[DFT-r2SCAN] La9In4C (I4/m): convex hull distance ΔE_hull = 18 meV per atom, cohesive energy = 4.24 eV per atom, D(EF) = 0.60 per eV per atom, bare Sommerfeld coefficient = 19.7 mJ/(mol K²), theoretical density = 6.28 g/cm^3
[DFT-r2SCAN] Ti4GaC2 (Cmcm): convex hull distance ΔE_hull = 36 meV per atom, cohesive energy = 6.06 eV per atom, D(EF) = 0.50 per eV per atom, bare Sommerfeld coefficient = 8.26 mJ/(mol K²), theoretical density = 5.21 g/cm^3
[DFT-r2SCAN] Hf4PtGe (P4/mcc): convex hull distance ΔE_hull = 47 meV per atom, cohesive energy = 6.57 eV per atom, D(EF) = 0.83 per eV per atom, bare Sommerfeld coefficient = 11.76 mJ/(mol K²), theoretical density = 13.9 g/cm^3, formation energy with SOC = -0.740 eV per atom
[DFT-r2SCAN] Sc4ZnGa (C2/m): convex hull distance ΔE_hull = 58 meV per atom, cohesive energy = 3.76 eV per atom, D(EF) = 0.51 per eV per atom, bare Sommerfeld coefficient = 7.20 mJ/(mol K²), theoretical density = 4.19 g/cm^3
[r2SCAN+rVV10] BaLa2MnSe5 (I4/mcm): entropy of lattice vibrations at 50 K = 63.0 J/(mol K), entropy of lattice vibrations at 100 K = 162.0 J/(mol K), entropy of lattice vibrations at 200 K = 296.1 J/(mol K), entropy of lattice vibrations at 298 K = 380.7 J/(mol K), entropy of lattice vibrations at 600 K = 535.5 J/(mol K), entropy of lattice vibrations at 1000 K = 648.9 J/(mol K)
[DFT-r2SCAN] Sr2Pt2Cd (Immm): convex hull distance ΔE_hull = 1 meV per atom, cohesive energy = 4.02 eV per atom, D(EF) = 0.45 per eV per atom, bare Sommerfeld coefficient = 5.25 mJ/(mol K²), theoretical density = 9.04 g/cm^3, formation energy with SOC = -0.775 eV per atom
[PBEsol+DMFT] FeCoPtMn5 (Pmm2), lattice parameters set to FeCoPtNi5 values: electronic specific heat coefficient Cel/T = 89.44 mJ/(mol K²)
[DFT-r2SCAN] Pd6InTe2 (P-62m): convex hull distance ΔE_hull = 94 meV per atom, cohesive energy = 3.85 eV per atom, D(EF) = 0.38 per eV per atom, bare Sommerfeld coefficient = 7.92 mJ/(mol K²), theoretical density = 10.35 g/cm^3, formation energy with SOC = -0.341 eV per atom
[PBEsol+DMFT] CoCu8 (I4/mmm): electronic specific heat coefficient Cel/T = 49.815 mJ/(mol K²)
[DFT-r2SCAN] Ca4MgIn (C2/m): convex hull distance ΔE_hull = 52 meV per atom, cohesive energy = 2.31 eV per atom, D(EF) = 0.69 per eV per atom, bare Sommerfeld coefficient = 9.78 mJ/(mol K²), theoretical density = 2.44 g/cm^3
[r2SCAN+rVV10] amorphous Te0.72Sb0.28 (remark: a learned potential made the glass): phonon entropy at 300 K = 6.16 k_B per atom, E_ZPE = 16.3 meV per atom
[PBEsol+DMFT] Cr2Mn, (0001) film, parent-cubic {111} orientation, with a thickness of about 12 Å: electronic specific heat coefficient Cel/T = 14.649 mJ/(mol K²)
[DFT-r2SCAN] Sc3Ta2NbC6 (C2/m): convex hull distance ΔE_hull = 1 meV per atom, cohesive energy = 7.48 eV per atom, D(EF) = 0.13 per eV per atom, bare Sommerfeld coefficient = 3.6 mJ/(mol K²), theoretical density = 7.81 g/cm^3, formation energy with SOC = -0.800 eV per atom
[r2SCAN+rVV10] hexagonal Sb2Te: specific heat (300 K) = 0.201 J g⁻¹ K⁻¹, electronic part of the specific heat = 0.3 J/(mol K)
[r2SCAN+rVV10] BaYbMnSe3 (Cmcm): convex hull distance ΔE_hull = 10 meV per atom, cohesive energy = 4.55 eV per atom, D(EF) = 0.17 per eV per atom, bare Sommerfeld coefficient = 2.40 mJ/(mol K²), theoretical density = 6.23 g/cm^3, formation energy with SOC = -1.874 eV per atom
[DFT-r2SCAN] LaCoGeSi2 (I4mm): convex hull distance ΔE_hull = 44 meV per atom, cohesive energy = 4.98 eV per atom, D(EF) = 0.36 per eV per atom, bare Sommerfeld coefficient = 4.25 mJ/(mol K²), theoretical density = 6.26 g/cm^3
[DFT-r2SCAN] HfFeSn (Cmcm): convex hull distance ΔE_hull = 127 meV per atom, cohesive energy = 4.90 eV per atom, D(EF) = 0.55 per eV per atom, bare Sommerfeld coefficient = 3.87 mJ/(mol K²), theoretical density = 10.9 g/cm^3, formation energy with SOC = -0.137 eV per atom
[DFT-r2SCAN] Th2CmO6 (P-3m1): convex hull distance ΔE_hull = 16 meV per atom, cohesive energy = 7.42 eV per atom, D(EF) = 0.19 per eV per atom, bare Sommerfeld coefficient = 0.55 ×10⁻⁴ k_B/K per atom, theoretical density = 10.48 g/cm^3, net magnetic moment = 6 μB per formula unit
[DFT-r2SCAN] Ba2MoO5 (Pna21): entropy of lattice vibrations at 50 K = 23.2 J/(mol K), entropy of lattice vibrations at 100 K = 68.0 J/(mol K), entropy of lattice vibrations at 200 K = 144.8 J/(mol K), entropy of lattice vibrations at 298 K = 204.0 J/(mol K), entropy of lattice vibrations at 600 K = 327.2 J/(mol K), entropy of lattice vibrations at 1000 K = 424.8 J/(mol K) [lab value: Ba2MoO5 (Pnma): standard entropy = 223 J/(mol K) (powder, 298.15 K, thermal-relaxation calorimetry)]
[r2SCAN+rVV10] amorphous silicon-nitrogen-hydrogen (68 at.% Si, 12 at.% N and 20 at.% H, density 2.412 g/cm³) (remark: a learned potential made the glass): phonon entropy at 300 K = 1.86 k_B per atom, E_ZPE = 101 meV per atom
[r2SCAN+U] MnPtO4 (Cmmm): convex hull distance ΔE_hull = 20 meV per atom, D(EF) = 0.19 per eV per atom, bare Sommerfeld coefficient = 2.70 mJ/(mol K²), theoretical density = 8.56 g/cm^3, formation energy with SOC = -1.278 eV per atom
[PBEsol+DMFT] Pt2Mo-type VNi2 (Immm), sheared by +4.5% between the [010] and [100] axes: electronic specific heat coefficient Cel/T = 8.529 mJ/(mol K²)
[DFT-r2SCAN] Ag2PdIrF8 (P-1): constant-volume heat capacity (Cv, 50 K) = 86 J/(mol K), constant-volume heat capacity (Cv, 100 K) = 154 J/(mol K), constant-volume heat capacity (Cv, 200 K) = 224 J/(mol K), constant-volume heat capacity (Cv, 298 K) = 257 J/(mol K), constant-volume heat capacity (Cv, 600 K) = 287 J/(mol K), constant-volume heat capacity (Cv, 1000 K) = 295 J/(mol K)
[DFT-PBEsol] MoRh2Al (P4/mmm): wavenumber of the lowest-lying optical phonon at the Brillouin zone centre (negative if imaginary) = 144.8 cm^-1, isotropically averaged linear thermal expansion coefficient (TEC) at 300 K = 7.713 ×10⁻⁶ K⁻¹, overall Grueneisen parameter (T = 300 K) = 2.096, isobaric heat capacity Cp at T = 300 K = 93.32 J/(mol K), entropy at 298.15 K = 110.76 J/(mol K)